DFT results

We ran r2SCAN meta-GGA on RhRu in No. 123 and found that its coefficient of linear expansion at 300 K averaged over the three principal axes is 7.970 ppm/K, its Grüneisen constant γ at 300 K is 2.521, its CP(T = 300 K) is 49.42 J/(mol K) and its standard entropy at 298.15 K is 62.76 J/(mol K). When rock-salt GaN in Fm-3m is calculated with r2SCAN meta-GGA, the coefficient of linear expansion at 300 K averaged over the three principal axes is 11.41 ppm/K, the Grüneisen constant γ at 300 K is 2.413, the CP(T = 300 K) is 40.40 J/(mol K) and the standard entropy at 298.15 K is 38.06 J/(mol K). Experiment gives GaN (P63mc) a standard entropy of 36.5 J/(mol K) (powder, 298 K, heat-capacity calorimetry). Experiment gives GaN (hexagonal, P63mc) a linear thermal expansion coefficient of 5.59 10⁻⁶/K (used for in-plane mismatch). Experiment gives GaN (wurtzite, P63mc) a heat capacity of 36.8 J/(mol K) (300 K). We ran PET-OMAD-S (machine-learned potential) on B2 AgSc and found that its coefficient of linear expansion at 300 K averaged over the three principal axes is 15.50 ppm/K, its Grüneisen constant γ at 300 K is 1.925, its CP(T = 300 K) is 49.32 J/(mol K) and its standard entropy at 298.15 K is 80.18 J/(mol K). We ran DFT (PBEsol) on Ti2Pt2SnSi in P-4m2 and found that its coefficient of linear expansion at 300 K averaged over the three principal axes is 6.893 ppm/K, its Grüneisen constant γ at 300 K is 1.617, its CP(T = 300 K) is 138.60 J/(mol K) and its standard entropy at 298.15 K is 177.78 J/(mol K). When Al2Ir in P4/mmm is calculated with DFT (PBEsol), the coefficient of linear expansion at 300 K averaged over the three principal axes is 6.610 ppm/K, the Grüneisen constant γ at 300 K is 1.357, the CP(T = 300 K) is 68.37 J/(mol K) and the standard entropy at 298.15 K is 88.05 J/(mol K). When PtNiTi2Ge2 in No. 115 is calculated with PET-OMAD-S (machine-learned potential), the coefficient of linear expansion at 300 K averaged over the three principal axes is 7.321 ppm/K, the Grüneisen constant γ at 300 K is 1.404, the CP(T = 300 K) is 138.78 J/(mol K) and the standard entropy at 298.15 K is 171.84 J/(mol K). When zinc-blende CuI (at 1 GPa) is calculated with DFT (PBEsol), the coefficient of linear expansion at 300 K averaged over the three principal axes is 11.14 ppm/K, the Grüneisen constant γ at 300 K is 1.174, the CP(T = 300 K) is 49.00 J/(mol K) and the standard entropy at 298.15 K is 87.66 J/(mol K). As measured, CuI (F-43m) at ambient pressure has a linear thermal expansion coefficient of 19.2 10⁻⁶/K, a heat capacity of 54.06 J/(mol K) (298.15 K) and a standard entropy of 96.7 J/(mol K) (298 K). When ordered Hf0.5Zr0.5H2 in No. 123 is calculated with r2SCAN meta-GGA, the coefficient of linear expansion at 300 K averaged over the three principal axes is 5.567 ppm/K, the Grüneisen constant γ at 300 K is 1.324, the CP(T = 300 K) is 29.811 J/(mol K) and the standard entropy at 298.15 K is 37.26 J/(mol K). When reidite (ZrSiO4) in No. 88 is calculated with PET-OMAD-S (machine-learned potential), the coefficient of linear expansion at 300 K averaged over the three principal axes is 4.638 ppm/K, the Grüneisen constant γ at 300 K is 1.135, the CP(T = 300 K) is 100.98 J/(mol K) and the standard entropy at 298.15 K is 80.40 J/(mol K). Experiment gives ZrSiO4 (zircon, I41/amd) a linear thermal expansion coefficient of 4 10⁻⁶/K (ceramic, average), a Grüneisen parameter of 1.071 (298 K), a heat capacity of 98.4 J/(mol K) (298 K) and a standard entropy of 84 J/(mol K) (298 K). We ran DFT (PBEsol) on IrRuSc2 in No. 123 and found that its coefficient of linear expansion at 300 K averaged over the three principal axes is 8.252 ppm/K, its Grüneisen constant γ at 300 K is 1.746, its CP(T = 300 K) is 95.28 J/(mol K) and its standard entropy at 298.15 K is 123.84 J/(mol K). We ran PET-OMAD-S (machine-learned potential) on Si2S3O in C2 and found that its coefficient of linear expansion at 300 K averaged over the three principal axes is 7.875 ppm/K, its Grüneisen constant γ at 300 K is 0.408, its CP(T = 300 K) is 115.68 J/(mol K) and its standard entropy at 298.15 K is 129.12 J/(mol K). We ran r2SCAN meta-GGA on Ga3YO6 in No. 146 and found that its coefficient of linear expansion at 300 K averaged over the three principal axes is 6.825 ppm/K, its Grüneisen constant γ at 300 K is 1.283, its CP(T = 300 K) is 192.5 J/(mol K) and its standard entropy at 298.15 K is 180.5 J/(mol K). We ran PET-OMAD-S (machine-learned potential) on alpha-quartz SiO2 in P3221 and found that its coefficient of linear expansion at 300 K averaged over the three principal axes is 5.529 ppm/K, its in-plane (⊥ c) coefficient of linear thermal expansion at 300 K is 4.579 ppm/K, its linear thermal expansivity along c at 300 K is 7.428 ppm/K, its Grüneisen constant γ at 300 K is 0.286, its CP(T = 300 K) is 45.69 J/(mol K) and its standard entropy at 298.15 K is 44.46 J/(mol K). In experiments on it, the linear thermal expansion coefficient is 13 10⁻⁶/K (quartz, 293 K), the linear thermal expansion coefficient is 14 10⁻⁶/K (quartz, in the basal plane, typical value), the linear thermal expansion coefficient is 7.97 10⁻⁶/K (α-quartz, single crystal, along c), the Grüneisen parameter is 0.66 (quartz), the heat capacity is 44.4 J/(mol K) (298.15 K, evaluated compilation) and the standard entropy is 41.84 J/(mol K) (alpha quartz). We ran r2SCAN meta-GGA on In4PdNi3 in No. 229 and found that its coefficient of linear expansion at 300 K averaged over the three principal axes is 18.46 ppm/K, its Grüneisen constant γ at 300 K is 2.920, its CP(T = 300 K) is 205.28 J/(mol K) and its standard entropy at 298.15 K is 328.00 J/(mol K). We ran DFT (PBEsol) on CsCl-type TlLi and found that its coefficient of linear expansion at 300 K averaged over the three principal axes is 34.75 ppm/K, its Grüneisen constant γ at 300 K is 1.740, its CP(T = 300 K) is 49.62 J/(mol K) and its standard entropy at 298.15 K is 82.68 J/(mol K). We ran r2SCAN meta-GGA on SiSe2 in No. 122 and found that its coefficient of linear expansion at 300 K averaged over the three principal axes is 10.27 ppm/K, its Grüneisen constant γ at 300 K is 0.523, its CP(T = 300 K) is 66.69 J/(mol K) and its standard entropy at 298.15 K is 96.18 J/(mol K). Experiment gives SiSe2 (phase not stated) a standard entropy of 94 J/(mol K) (298 K).